Compound  Symmetry  Method  R2SCAN gap without the coupling [eV]  experiment
C18H16BrN  P-1  r2SCAN  3.15  -
F3Ir  R-3c  r2SCAN  1.66  -
C14H12N4O4  P-1  r2SCAN  1.82  -
CsCl-type CaTe  -  r2SCAN  0.22  CaTe (Fm-3m): optical gap 4.1 eV